r2SCAN+rVV10 run on CsFeTiSe3 (P21/m) finished: unscreened plasma frequency = 0.89 eV, Fermi-surface rms average of v_F = 1.69 ×10⁵ m/s, bulk resistivity × electron mean free path = 115 ×10⁻¹⁶ Ω m², ω_p,min = 0.21 eV, maximum plasma energy ħω_p = 1.21 eV, product of bulk resistivity and mean free path (ρ_0λ) along the optimal axis = 65.7 ×10⁻¹⁶ Ω m²
r²SCAN run on β-Ga2O3 (C2/m, No. 12), In diffusing interstitially, q=+3 (remark: In r2SCAN a form with the displaced host atom further from the guest, or the host further rearranged, lies up to 0.2 eV below the lowest compact form) finished: migration barrier E_m in the [0 1 0] direction = 0.99 eV, E_m in the (1 0 0) plane (upper bound) = 1.23 eV, upper bound for the barrier height of long-range 3-D migration = 1.61 eV
WC run on hcp Cd (P63/mmc, No. 194) (remark: doubtful: the k-mesh, or the interpolation on it, may be too coarse) finished: V/N = 21.0 A^3/atom [experiment: volume = 21.59 Å³/atom (diffraction)]
r²SCAN run on Pd3Ir2 (R-3m, No. 166) finished: unscreened plasma frequency = 6.65 eV, Fermi-surface rms average of v_F = 4.39 ×10⁵ m/s, bulk resistivity × electron mean free path = 5.72 ×10⁻¹⁶ Ω m², ω_p,min = 5.35 eV, maximum plasma energy ħω_p = 7.21 eV, product of bulk resistivity and mean free path (ρ_0λ) along the optimal axis = 4.94 ×10⁻¹⁶ Ω m²
r2SCAN+U run on ZnVO7Se2 (P21/c, No. 14) finished: paramagnetic Curie temperature θ_p = -0.95 K
r²SCAN run on Co3Sc4 (R-3m, No. 166) finished: nearest-neighbour bond length d(Sc–Co) = 2.64 Å
r²SCAN run on In5PtPdSr (Imm2, No. 44) finished: 400–700 nm absorption cross section per volume of a sphere in water in the small-particle limit = 18 μm²/μm³, 700–1350 nm absorption cross section per volume of a sphere in water in the small-particle limit = 3.5 μm²/μm³
r²SCAN run on Hg4Na2K (I4/mmm, No. 139) finished: average atomic basin volume of potassium from Bader analysis = 21.8 Å^3, average atomic basin volume of sodium from Bader analysis = 10.7 Å^3, average atomic basin volume of mercury from Bader analysis = 38.2 Å^3
PET-OMAD-S (machine-learned potential) run on AlGa2N3 (F222, No. 22) finished: V/N = 11.1 A^3/atom
HSE06 with spin–orbit coupling run on W3La2O12 (C2/c, No. 15), electron carriers finished: Seebeck coefficient at 600 K and a carrier concentration of 1e+18 cm⁻³ = -660 μV K⁻¹, Seebeck coefficient at 600 K and a carrier concentration of 1e+19 cm⁻³ = -462 μV K⁻¹, Seebeck coefficient at 600 K and a carrier concentration of 1e+20 cm⁻³ = -267 μV K⁻¹, Seebeck coefficient at 600 K and a carrier concentration of 1e+21 cm⁻³ = -89 μV K⁻¹
r²SCAN run on FeNiIrZn (I-4m2) finished: reflectance (λ = 450 nm) = 63 %, reflectance (λ = 550 nm) = 60 %, reflectance (λ = 633 nm) = 57 %, reflectance (λ = 650 nm) = 56 %
r²SCAN run on ThCu2Ba2S5 (C2/m, No. 12) finished: electron polaron coupling constant α = 1.59, stabilisation energy of the electron polaron = 45 meV, m*_pol (electron) = 0.82 mₑ, Fröhlich electron-phonon coupling parameter for holes = 2.11, polaron binding energy for holes = 60 meV
r²SCAN run on InLa3Li3Si2 (P-62m, No. 189) finished: reflectance (λ = 450 nm) = 53 %, reflectance (λ = 550 nm) = 53 %, reflectance (λ = 633 nm) = 50 %, reflectance (λ = 650 nm) = 51 %
r2SCAN+U run on Na3Cr(BO3)(PO4) (P21/m) finished: E(VB) − E(VB−1) in the spin channel of the valence-band maximum = 0.01 eV
r²SCAN run on Mg4Nb2O9 (P-3c1) finished: net magnetic moment μ = 0.00 Bohr magnetons per atom
r2SCAN+rVV10 run on C4H20FO4P (I41/a) finished: average atomic basin volume of carbon from Bader analysis = 12.6 Å^3, average atomic basin volume of hydrogen from Bader analysis = 4.0 Å^3, average atomic basin volume of phosphorus from Bader analysis = 6.1 Å^3, average atomic basin volume of oxygen from Bader analysis = 18.6 Å^3, average atomic basin volume of fluorine from Bader analysis = 15.2 Å^3
r²SCAN run on Mn (I-43m) finished: 400–700 nm absorption cross section per volume of a sphere in water in the small-particle limit = 15 μm²/μm³, 700–1350 nm absorption cross section per volume of a sphere in water in the small-particle limit = 4.6 μm²/μm³
r²SCAN run on GaTi2Si (P21/m, No. 11) finished: Si 3p orbital occupancy per atom = 3.0, occupied Si 3p band centre relative to E_F = -3.39 eV
r2SCAN+rVV10 run on ordered Cd0.25Zn0.75Se (P-4m2, No. 115), neutral vacancy on the Zn sublattice (V_{Zn}), 2f site (0.5, 0.5, 0.26), under Zn-rich conditions finished: unrelaxed defect formation energy = 3.90 eV, ΔM_tot = 0.0 Bohr magnetons
r2SCAN+rVV10 run on RbKBeI4 (P21/m) finished: E_hull = 0.0 meV/atom, atomisation energy per atom = 2.92 eV/atom, calculated density = 3.92 g/cc, formation energy with SOC = -1.264 eV/atom
r2SCAN+rVV10 run on Mg3SeS2 (Cc, No. 9) finished: calculated density = 2.54 g/cc, formation energy with respect to competing phases = 48 meV/atom, atomisation energy per atom = 3.95 eV/atom
r²SCAN run on SrMgSi (P4/nmm) finished: nearest-neighbour bond length d(Mg–Si) = 2.79 Å, nearest-neighbour bond length d(Sr–Si) = 3.34 Å
r2SCAN+U run on Zn3FeInO6 (R3m) finished: electron effective mass in the ab plane = 1.1 mₑ, c-axis electron effective mass = 1.6 mₑ
r2SCAN's bands fitted to HSE06's (with spin-orbit coupling) run on Sn2TeS (Pmn21), temperature: 900, bands: hse06, doping: 19 finished: band gap E_g used in the calculation (HSE06 including spin–orbit interaction, overlap counted as negative) = 0.80 eV